Calculated properties

r2SCAN gives GaCuCa [Pnma] a flat-surface absorptance averaged over the solar spectrum of 37 %, a localised surface plasmon Q factor (−ε_1/ε_2) for 250 nm light of 0.29, a R(250 nm) of 40 %, a daylight transmittance at a film thickness of 10 nm of 26 %, an absolute reflectance anisotropy between polarizations at 250 nm of 6 points and a second-largest principal plasma energy ħω_p as a fraction of the largest of 0.96.
PBE predicts that Pd (palladium) [Fm-3m] (+2.25% biaxial strain parallel to (001)) has an average DOS within approximately ±0.2 eV of the Fermi level of 2.077 states/eV per atom, an average Fermi velocity of 3.002 10⁵ m/s, an isotropically averaged Drude plasma energy of 7.454 eV, a basal-plane Drude plasma energy ħω_p of 7.467 eV, a ħω_p,c of 7.427 eV and an orientationally averaged ρλ figure of merit of 4.139 10⁻¹⁶ Ω m². In the lab, unstrained Pd (Fm-3m) shows a plasma energy of 5.46 eV (Drude fit by eye to infrared optical constants), a plasma energy of 6.5 eV (crystalline, Drude range up to 0.16 eV, damping 0.16 eV, optical) and a plasma energy of 5.67 eV (from infrared Drude fit, optical).
r2SCAN gives Ir₄ThEu [F-43m] a calculated bandgap of 0.00 eV.
HSE06 gives Na4P2Se6 [Cmce] a calculated min. direct gap of 3.00 eV.
a learned potential, harmonic, on a structure that the potential relaxed and DFT didn't gives TeSeO₄ [P2₁] a wavenumber of the lowest-lying q = 0 optical phonon computed with an ML potential (negative for an unstable mode) of 41 cm^-1, a highest Γ-point phonon frequency without LO-TO splitting (machine-learning potential) of 920 cm^-1, a minimum phonon frequency over cell-doubling q-points with a machine-learned interatomic potential (negative values denote imaginary frequencies) of 18 cm^-1, an imaginary soft-mode frequency from an ML potential (most negative value, 0 if none) of 0 cm^-1, a highest phonon frequency from a machine-learned interatomic potential of 938 cm^-1 and an average vibrational frequency calculated with a machine-learned force field of 348 cm^-1.
HSE06 gives AgLiTe [F-43m] a net magnetic moment μ of 0.00 μB per atom.
HSE06 gives SrRa₂F₆ [Immm] (remark: without LO-TO splitting) a maximum zone-center phonon frequency (no LO-TO splitting) of 305 cm^-1.
PBE gives Li₂SiN₂ [I4/mmm] a hole conductivity effective mass (directional harmonic mean) of 1.236 m_e.
r2SCAN gives Nb6PdAu [Pm-3] (wavelength: 633, thickness: 10) a minimum plasma frequency over polarization directions of 3.48 eV, a R(633 nm) of 65 %, a localised surface plasmon Q factor (−ε_1/ε_2) for 633 nm light of 0.21, a L* colour parameter of 85, a colour coordinate a* of 0.00 and a CIE 1976 colour parameter b* of -1.
PBE gives MnKBr₂Cl₂ [R3] a crystallographic density D_x of 2.54 g/cm3, a decomposition energy (negative if stable) of 16 meV per atom and an E_coh per atom of 2.93 eV/atom.
r2SCAN gives Ge₂SiCN₄O₂ [P1] a hole conductivity effective mass (directional harmonic mean) of 1.633 m_e.
r2SCAN+rVV10 gives NbSbO₄ [Cc] a formation energy per atom of -2.34 eV/atom.
PET-MAD-S 1.6+D3(BJ) (machine-learned potential) predicts that a sheet of CuI (copper monoiodide) (bilayer, one layer rotated by 180°, I at the hollow site) has a bilayer binding energy of 0.295 J/m2.
PBE0@PBE predicts that rutile tin(IV) oxide (under 6 GPa) has a calculated bandgap of 3.78 eV. Experimentally, SnO2 (P42/mnm) has a band gap of 3.6 eV (n-type).
PBEsol predicts that VTaC₂ [P4/mmm] has a B_0 of 329 GPa.
PBEsol gives TiTaC₂ [R3m] an average volume per atom of 13.3 A^3/atom.